formula  space group  case  measured  method  calculated bandgap energy [eV]
SrMg$_2$Bi$_2$  I4/mmm, tetragonal  -  -  r2SCAN+rVV10  0.4
Pb$_2$Ti$_4$O$_9$F$_2$  C2/m, monoclinic  -  band gap = 3.0 eV (powder, UV-visible diffuse reflectance)  HSE  3.7
RbKS  Pnma, orthorhombic  -  -  HSE  3.2
MnTiF$_6$  P$\bar{1}$, triclinic  under biaxial strain of -3% in the (010) plane  -  HSE12s  4.2
CsFeCl$_4$  Pnma, orthorhombic  -  -  r2SCAN+U+rVV10  2.8
Co2(OH)3Br  C2/m  -  -  r2SCAN+U  3.0
NbWS$_2$Te$_2$  P$\bar{6}$m2, hexagonal  keeping the TiWS$_2$Te$_2$ lattice  -  HSE  0.0
MoRu$_5$Si$_4$  P4/mmm, tetragonal  -  -  HSE  0.0
HfRuRhGa  F$\bar{4}$3m, cubic  -  -  HSE  0.0
K3Tl2US6  P-1  -  -  HSE  0.7
SrHTe  R3m, rhombohedral  -  -  r2SCAN+rVV10  2.7
Fe$_3$Co$_4$Cu  P4/mmm, tetragonal  -  -  GGA-PBEsol  0.0
PtSe  P4$_2$/m, tetragonal  -  -  HSE  1.0
C$_{13}$H$_{15}$NO$_2$  P$\bar{1}$, triclinic  -  -  r2SCAN+rVV10  3.2
Au6Ag2In  C2/m  (001) surface, 8.2 Å film  -  HISS  0.0
C$_6$H$_{12}$PN$_3$S  R3m, rhombohedral  -  -  HSE  5.5